First-principles data

At the r²SCAN+rVV10 level, V<sub>2</sub>MoS<sub>6</sub> (C2/m) shows a n(V 3d) per atom summed over filled states of 3.8, a DOS-weighted average of E − E<sub>F</sub> over occupied V 3d states of -2.81 eV, a n(Mo 4d) per atom summed over filled states of 5.2, a DOS-weighted average of E − E<sub>F</sub> over occupied Mo 4d states of -3.38 eV, a n(S 3p) per atom summed over filled states of 4.4 and a DOS-weighted average of E − E<sub>F</sub> over occupied S 3p states of -3.47 eV.
At the r²SCAN+rVV10 level, C8H11ClOPtS (P-1) shows a mean atomic volume of 11 Å³ per atom. In experiments on C8H11ClOPtS (P-1), the volume is 11.32 Å³/atom (293 K, diffraction).
At the r2SCAN level, a neutral vacancy on the In sublattice in In<sub>4</sub>P<sub>6</sub>N<sub>12</sub>S (Cm) (2a site (0, 0, 0), In-rich conditions) shows an E<sub>f</sub> of -1.2 eV.
According to r2SCAN, GaAl<sub>2</sub>B<sub>2</sub>P<sub>4</sub>N (Imm2) has a mean atomic volume of 15 Å³ per atom.
According to vdW-DF2, zinc-blende CdS has a longitudinal velocity of sound of 3.93 km/s, a transverse sound velocity of 1.88 km/s and a characteristic Debye temperature Θ of 205 K. Measurements on CdS (P63mc) find a transverse speed of sound of 1.76 km/s and a Debye temperature of 210 K (300 K). Measurements on CdS (hexagonal, point group 6mm, P63mc) find a longitudinal speed of sound of 4500 m/s (single crystal, extensional mode).
At the r2SCAN level, MgInRhO<sub>4</sub> (P4<sub>1</sub>22) shows a phonon free energy F<sub>ph</sub>(50 K) of 70 meV/atom, a phonon free energy F<sub>ph</sub>(100 K) of 69 meV/atom, a phonon free energy F<sub>ph</sub>(200 K) of 62 meV/atom, a phonon free energy F<sub>ph</sub>(298 K) of 47 meV/atom, a phonon free energy F<sub>ph</sub>(600 K) of -32 meV/atom and a phonon free energy F<sub>ph</sub>(1000 K) of -192 meV/atom.
According to r²SCAN with HSE06 band edges, a N-for-O substitution in Ag<sub>2</sub>InAlO<sub>4</sub> (P-3m1) (Wyckoff position 2d (1/3, 2/3, 0.09)) (remark: further charges may be stable) has a no. of unpaired electrons for defect charge 0 of 1 and a no. of unpaired electrons for defect charge -1 of 0.00.
According to PBEsol, a vanadium-for-Ti substitution in ScTiNi (P-62m) (site fraction 1/9) has a substitutional energy of 0.6 eV.
According to r²SCAN+rVV10, C4H16I4N2O2Sn (P21/c) has an energy above the hull (EAH) of 85 meV/atom, an atomization energy per atom of 3.64 eV per atom, a mass per unit volume of 3.21 g/cm3 and a ΔH<sub>f</sub> (incl. SOC) of -0.437 eV per atom.
According to r²SCAN+rVV10, amorphous Sn79Si21 oxide (remark: a learned potential made the glass) has a mass density ρ<sub>m</sub> of 5.685 g/cm3, an E-modulus of 109.609 GPa, a mean cation coordination number of 5.472, a mean bond length of 2.001 Å and a formation energy per atom of -1.948 eV per atom.
At the r²SCAN+rVV10 level, PtAlF<sub>6</sub> (C2/m) (constrained to the PtInF<sub>6</sub> lattice) shows a lowest ω<sub>opt</sub>(Γ) (< 0 if imaginary) of 101.5 cm^-1.
According to r²SCAN+rVV10, C<sub>13</sub>H<sub>15</sub>IO<sub>4</sub> (P1) has a m<sub>e</sub>* (DOS) of 3.4 m_e, an effective density of states in the conduction band at 300 K of 1.6e+20 cm⁻³, a gap to the next-higher conduction band of 0.06 eV, an effective hole mass of 12 m_e, a valence-band density-of-states effective mass of 8.3 m_e and a N<sub>V</sub> (300 K) of 6e+20 cm⁻³.
At the r2SCAN level, Hf<sub>2</sub>Pt (Fd-3m) shows a mean Bader atomic volume of hafnium of 16.3 Å^3 and a mean Bader atomic volume of platinum of 27.7 Å^3.
According to r2SCAN, ZrTiO<sub>4</sub> (C2) (+3% equibiaxial strain in (001)) has a mean atomic volume of 13 Å³ per atom.
According to sX-LDA, ScPb<sub>2</sub>TaO<sub>6</sub> (P4/mbm) (under uniaxial strain of -2% in the [100] direction) has a theoretical lowest direct bandgap of 2.372 eV.
At the r2SCAN level, the (10-10) surface plane of ZrPt<sub>3</sub>Al<sub>2</sub> (P6<sub>3</sub>/mmc) (PtAl-terminated, with ZrPt beneath) shows a surface energy γ of 1.9 J m-2.
At the r2SCAN level, Sr4Rh2TiO9 (P321) shows a n(Rh 4d) per atom summed over filled states of 7.3, a mean energy of the filled rhodium 4d states measured from the valence band edge of -2.69 eV, a n(Ti 3d) per atom summed over filled states of 2.0, a mean energy of the filled titanium 3d states measured from the valence band edge of -4.14 eV, a n(O 2p) per atom summed over filled states of 5.1 and a mean energy of the filled oxygen 2p states measured from the valence band edge of -3.63 eV.
According to HSE06, a randomly substituted solid solution of Ni<sub>0.75</sub>Fe<sub>0.25</sub>TiO<sub>3</sub> (R-3) has a theoretical VBM–CBM gap of 2.3 eV.
According to r²SCAN and PBEsol+U, CrAsTe (P2<sub>1</sub>3) (remark: signs depend on the cell's orientation) has an e<sub>14</sub> component of the piezoelectric stress tensor of 0.06 C/m².
According to r2SCAN, La3Al2Ge2 (Immm) has a mean atomic volume of 26 Å³ per atom.
At the HSE06 level, Mo<sub>2</sub>Co (I4/mcm) shows a lowest ω<sub>opt</sub>(Γ) (< 0 if imaginary) of -35.57 cm^-1.
At the HSE06 level, a vacancy on the Zr sublattice in Sr<sub>4</sub>Zr<sub>3</sub>TiO<sub>12</sub> (P-1) (1b position, fractional coordinates 0, 0, 0.5) shows a transition level (4−/0) above E<sub>v</sub> of 1.44 eV and a transition level (4−/0) below E<sub>c</sub> of 2.79 eV.
At the r2SCAN level, SrMgPtAg (R3m) shows a D(E<sub>F</sub>) of 0.32 per eV per atom.
At the r²SCAN+rVV10 level, Ni<sub>2</sub>FeSe<sub>3</sub> (Pmmn) shows an enthalpy of formation of -0.3 eV per atom.
At the r2SCAN level, MgSn (R-3m) shows a NN Mg–Sn separation of 3.02 Å.
At the PBEsol+DMFT at 600 K with a fixed double counting level, NaCoAs (P4/nmm) (double counting: fixed, bands: pbesol, kelvin: 600) shows a magnetic-ion share of the DMFT DOS at the gap edge where that share is smaller (0 if gapless or if a wide band sets the gap) of 0.00 %.
According to r²SCAN+rVV10, Te (C2/m) has a CIELAB lightness of 97, a redness (a*) of 0.00, a CIELAB b* of 0.00 and a chroma C* of 0.00.
According to r²SCAN+U+rVV10 shifted to the HSE06 gap, CrI<sub>2</sub>Br (C2/m) has a refractive index at 589 nm at 41° to the c axis of 2.58, a refractive index n along [010] at λ = 589 nm of 2.85 and a refractive index n at 23° from [100] (λ = 589 nm) of 3.03.
At the r2SCAN level, Y<sub>2</sub>ZrZn<sub>6</sub> (P6/mmm) shows a n(Y 4d) per atom summed over filled states of 2.7, a DOS-weighted average of E − E<sub>F</sub> over occupied Y 4d states of -1.99 eV, a n(Zr 4d) per atom summed over filled states of 3.6, a DOS-weighted average of E − E<sub>F</sub> over occupied Zr 4d states of -1.58 eV, a n(Zn 3d) per atom summed over filled states of 9.9 and a DOS-weighted average of E − E<sub>F</sub> over occupied Zn 3d states of -7.25 eV.
At the r²SCAN+rVV10 level, Mg2PbGePAs3 (P1) shows a harmonic average of the effective mass of holes over crystal directions of 0.248 m_e.
At the r2SCAN level, Ti3Ru3AsP2 (P3) shows a shear modulus μ of 96 GPa and an E-modulus of 251 GPa.
At the r2SCAN level, Mg<sub>2</sub>Pb<sub>4</sub>S<sub>3</sub>Se<sub>3</sub> (Cm) shows a theoretical VBM–CBM gap of 0.8 eV.